Computed values

1. Ca2Cu4AgGa3 (P-4m2): r²SCAN product of resistivity and electron mean free path along the least favourable axis 17.5 ×10⁻¹⁶ Ω m²
2. Sr3ScBi3 (C2/m): r2SCAN+rVV10 principal EFG component Vzz at the Sc site 2.46 ×10²¹ V/m², quadrupole asymmetry parameter for scandium 0.11, absolute value of the nuclear quadrupole coupling constant of scandium 13.1 MHz, highest Sc NQR frequency 2.80 MHz
3. Tm2SiO5 (P-1): r²SCAN average volume per atom 12 A^3/atom; vs measured: Tm2SiO5 (P21/c): volume 12.20 Å³/atom (diffraction)
4. 4H-silicon carbide, vacancy–P defect pair (Vac_Si–P_C): r²SCAN (remark: P_C–v_Si(0) can rearrange into a lower defect; P_C–v_Si can rearrange into a lower defect; v_Si can rearrange into a lower defect) binding energy of the complex (positive means attraction) for (P_C-Vac_Si)^{0} formed from P_C^{1+} + Vac_Si^{1-} 2.58 eV
5. LaPd2O4 (I41/a): r²SCAN theoretical density 7.61 g/cm^3, signed distance to the hull of all other phases (positive above) -33 meV atom⁻¹, cohesive energy of the solid 5.11 eV per atom, N(EF) 0.54 per eV per atom
6. La2RhAuCd4 (Amm2): r²SCAN average volume per atom 24 A^3/atom
7. Zn4V2O9 (P21), F substitutional on O (F_O), 2a position (0.01, 0.18, 0.08), optimal growth conditions for forming this defect: r2SCAN with HSE06 band edges formation energy with the Fermi level at midgap -0.13 eV
8. CaCu3Mn2Ru2O12 (C2/m): r2SCAN+U magnetic moment 0.2 Bohr magnetons per atom
9. TlCuNpBr6 (P-31c): r2SCAN+U+rVV10 average volume of thallium atoms by Bader partitioning 32.2 Å3, average volume of copper atoms by Bader partitioning 13.4 Å3, average volume of neptunium atoms by Bader partitioning 19.6 Å3, average volume of bromine atoms by Bader partitioning 38.0 Å3
10. Na6Sn2S7 (C2/c): r²SCAN average volume of sodium atoms by Bader partitioning 10.4 Å3, average volume of tin atoms by Bader partitioning 18.1 Å3, average volume of sulfur atoms by Bader partitioning 38.6 Å3
11. Sc2TiVO6 (R3): r2SCAN+U shear modulus G 86.5 GPa, Young's modulus 225 GPa, lateral contraction ratio ν 0.30, theoretical density 4.28 g/cm^3, modulus of hydrostatic compression 186 GPa, AU 0.11
12. stannite-type silver zinc tin sulfide, Ag vacancy defect (Vac_Ag), in the growth environment that most promotes this defect: r2SCAN with HSE06 band edges formation energy with the Fermi level at midgap 0.53 eV
13. perovskite lanthanum lutetium oxide: r²SCAN elastic compliance S11 at 0 K 5.11 1/TPa, elastic compliance S22 at 0 K 6.08 1/TPa, elastic compliance S33 at 0 K 5.30 1/TPa, elastic compliance S12 at 0 K -1.56 1/TPa, elastic compliance S13 at 0 K -1.66 1/TPa, elastic compliance S23 at 0 K -1.72 1/TPa
14. NaPrTe2 (Fd-3m), Sb substitutional on Te (Sb_Te): HSE06 (remark: further charges may be stable; 4f levels left out) transition level (3+/1+) above Ev 0.10 eV, transition level (3+/1+) below Ec 1.52 eV, donor level (1+/0) above Ev 0.37 eV, donor level (1+/0) below Ec 1.26 eV, acceptor level (0/1−) above Ev 0.60 eV, acceptor level (0/1−) below Ec 1.02 eV
15. ZnCoP2O7 (C2): r2SCAN+U mean combined spin moment of each Co atom and the polarization it induces 3 μB
16. C6H10O3 (P32), at 8 GPa: r2SCAN+D4 average volume per atom 6 A^3/atom; vs measured: C6H10O3 (P32) at ambient pressure: volume 8.81 Å³/atom (180 K, diffraction)